Computed values

compound, symmetry, theory, result, measured
Gd2Zn(SO4)2(TeO3)2, P-1, DFT-r2SCAN, magnetisation μ_0M 0.56 T, -
Y11Au4In9, Cmmm, DFT-r2SCAN, magnetisation μ_0M 0.006 T; electron spin polarisation at ε_F -3 %, -
AgPtCl2F4, C2/m, DFT-r2SCAN, magnetisation μ_0M 0.085 T; electron spin polarisation at ε_F -63 %, -
Y3C2Sb, P6_3/mmc, DFT-r2SCAN, magnetisation μ_0M 0.039 T; electron spin polarisation at ε_F -71 %, -
Ti9Nb4Al11, Cmmm, DFT-r2SCAN, magnetisation μ_0M 0.064 T; electron spin polarisation at ε_F 12 %, -
Sc6NiRu2, Fmmm, DFT-r2SCAN, magnetisation μ_0M 0.12 T; electron spin polarisation at ε_F 48 %, -
Sc3ZrZn4, P4/mmm, DFT-r2SCAN, magnetisation μ_0M 0.030 T; electron spin polarisation at ε_F 5 %, -
delafossite cuprous ferrite, R-3m, r2SCAN+U, magnetisation μ_0M 0.00 T; energy gain of the FM state over the most stable alternative spin configuration -10 meV per magnetic atom, "saturation moment per atom = 1.25 μB (delafossite, rhombohedral, powder, in a saturating field, 8 K, pulsed-field magnetization)"
NaZnCrF6, P-31c, r2SCAN+U, magnetisation μ_0M 0.31 T, -
Ag5Bi2O6, P-31m, DFT-r2SCAN, magnetisation μ_0M 0.025 T; electron spin polarisation at ε_F -6 %, -
Pa2NpO7, R-3m, DFT-r2SCAN, magnetisation μ_0M 0.26 T, -
Rb3PuF6, P21/c, DFT-r2SCAN, magnetisation μ_0M 0.27 T, -
CrFe6B2, Immm, DFT-r2SCAN, magnetisation μ_0M 1.37 T; electron spin polarisation at ε_F -24 %, -
NaNpH2Cl8, P-1, r2SCAN+rVV10, magnetisation μ_0M 0.078 T, -
K7CaGd2B15O30, R32, DFT-r2SCAN, magnetisation μ_0M 0.21 T, -
V6FeIr, Amm2, DFT-r2SCAN, magnetisation μ_0M 0.077 T; electron spin polarisation at ε_F 23 %, -
K3Cr2HfSe6, C2/m, r2SCAN+rVV10, magnetisation μ_0M 0.28 T; electron spin polarisation at ε_F 100 %, -
Ba6In5, Immm, DFT-r2SCAN, magnetisation μ_0M 0.026 T; electron spin polarisation at ε_F -82 %, -
C12H16Br2CuN8, C2/c, r2SCAN+rVV10, magnetisation μ_0M 0.029 T, -
SrCoZnP, P4/nmm, r2SCAN+rVV10, magnetisation μ_0M 0.073 T; electron spin polarisation at ε_F 30 %, -